Simulation summary

- AgNi<sub>4</sub>Sn (F-43m, #216): PBEsol+DMFT Sommerfeld coefficient γ 27.846 mJ/(mol K²)
- Au7Sb (C2/m): r2SCAN meta-GGA distance to the convex hull 71 meV per atom, atomization energy per atom 3.25 eV/atom, N(E<sub>F</sub>) 0.28 per eV per atom, bare linear specific-heat coefficient γ<sub>b</sub> 5.20 mJ/(mol K²), crystallographic density D<sub>x</sub> 16.81 g/cm³, ΔH<sub>f</sub> (incl. SOC) 0.068 eV/atom
- CrN (P-6m2, #187): r2SCAN meta-GGA 298.15 K entropy 24.34 J/(mol K); vs expt.: CrN (Fm-3m): standard entropy = 37.7 J/(mol K) (298 K)
- B-Ta<sub>2</sub>O<sub>5</sub> (C2/c, #15): r2SCAN meta-GGA V(300 K) 12.05 A^3/atom, density at 300 K 8.70 g/cm³, static bulk modulus 129 GPa, volumetric elastic modulus at 0 K 128 GPa, volumetric elastic modulus at 300 K 128 GPa, isobaric heat capacity at 300 K 130.2 J/(mol K); vs expt.: Ta2O5 (Pmmm): volume = 12.73 Å³/atom (diffraction); Ta2O5 (rhombic): density = 8.2 g/cm³; Ta2O5 (β): heat capacity = 32.3 cal/(mol K) (298 K)